Calculated properties

r²SCAN run on Ag2RuLa8N (P-1, #2) finished: mean net atomic charge of La from Bader analysis = 0.85 e, mean net atomic charge of Ru from Bader analysis = -2.15 e, mean net atomic charge of Ag from Bader analysis = -1.41 e, mean net atomic charge of N from Bader analysis = -1.79 e
r²SCAN run on PtMnGe (P-6m2, #187) finished: ε1 at 633 nm = 4.2, imaginary dielectric function ε2(633 nm) = 19
HSE run on GaZnRbBr6 (P312, #149) (remark: without LO-TO splitting) finished: maximum zone-center phonon frequency (no LO-TO splitting) = 213 cm⁻¹
r²SCAN run on Hf8C5N3 (R-3m, #166) finished: rms displacement of Hf along c at 298 K = 0.049 angstrom, root-mean-square displacement of hafnium perpendicular to the c axis at 298 K = 0.049 angstrom, rms displacement of C along c at 298 K = 0.057 angstrom, root-mean-square displacement of carbon perpendicular to the c axis at 298 K = 0.057 angstrom, rms displacement of N along c at 298 K = 0.059 angstrom, root-mean-square displacement of nitrogen perpendicular to the c axis at 298 K = 0.061 angstrom
GGA-PBEsol run on Sn3Ge8Pb (P3m1, #156), (11-20) plane strained biaxially by -0.75% finished: minimum optical phonon frequency ω_min at the Γ point (imaginary modes negative) = 23.42 cm⁻¹
r²SCAN run on Nb5W (C2/m, #12) finished: Nb-site bond length averaged over the 8 nearest neighbours = 2.841 angstrom
r²SCAN run on SnSiC2 (Pmm2, #25) finished: D(E) averaged from about 0.2 eV below to about 0.2 eV above EF = 0.296 states/eV per atom, average electron speed at the Fermi level = 6.405 10⁵ m/s
r²SCAN run on CdSb2O6 (P-31m) finished: main component Vzz of the EFG tensor at Cd = -0.77 ×10²¹ V/m², cadmium electric field gradient (EFG) asymmetry parameter = 0.00, main component Vzz of the EFG tensor at Sb = 5.61 ×10²¹ V/m², antimony electric field gradient (EFG) asymmetry parameter = 0.00, modulus of the antimony nuclear quadrupole coupling e²Qq/h = 73.6 MHz, Sb NQR frequency ν_NQR (highest line) = 22.1 MHz
r²SCAN run on Ga4InP3Sb2 (R3m, #160) (remark: doubtful) finished: minimum optical phonon frequency ω_min at the Γ point (imaginary modes negative) = 39.33 cm⁻¹
r2SCAN+rVV10 run on SrKRbH4 (I4mm, #107) finished: effective mass of electrons = 0.94 m₀
r²SCAN run on CoBiSe (Pmn21, #31) finished: shear modulus = 58.1 GPa, E-modulus = 141 GPa, negative ratio of transverse to axial strain = 0.22, theoretical density = 9.61 g/cm³, B = 82.9 GPa, universal anisotropy index A^U = 0.33
rVV10 run on TiHf2Se3S3 (P1, #1), external pressure of 1.5 GPa finished: cell volume per atom = 22.4 Å^3/atom
GGA-PBEsol run on SiSSe (I212121, #24) finished: minimum optical phonon frequency ω_min at the Γ point (imaginary modes negative) = 66.02 cm⁻¹, average κL at 300 K = 5.674 W m-1 K-1, isotopically pure lattice thermal conductivity κ_pure at 300 K, averaged over x, y and z = 5.853 W m-1 K-1
r2SCAN+rVV10 run on GeS (P21/m, #11), temp. 600 K finished: median mean free path (MFP) of heat-conducting phonons = 8.9 nm, median speed of heat-carrying phonons = 2.1 km/s, median lifetime of heat-carrying phonons = 4.3 ps
BEEF-vdW run on tetragonal rutile SnO2 finished: longitudinal sound velocity = 6.49 km/s, transverse sound speed cT = 3.57 km/s, ΘD = 495 K; vs experimental value: longitudinal speed of sound 7.02 km/s (rutile), transverse speed of sound 3.75 km/s (polycrystal, ultrasonic), Debye temperature 570 K
r²SCAN run on SnHf3O8 (P-43m, #215) finished: cell volume per atom = 10.9 Å^3/atom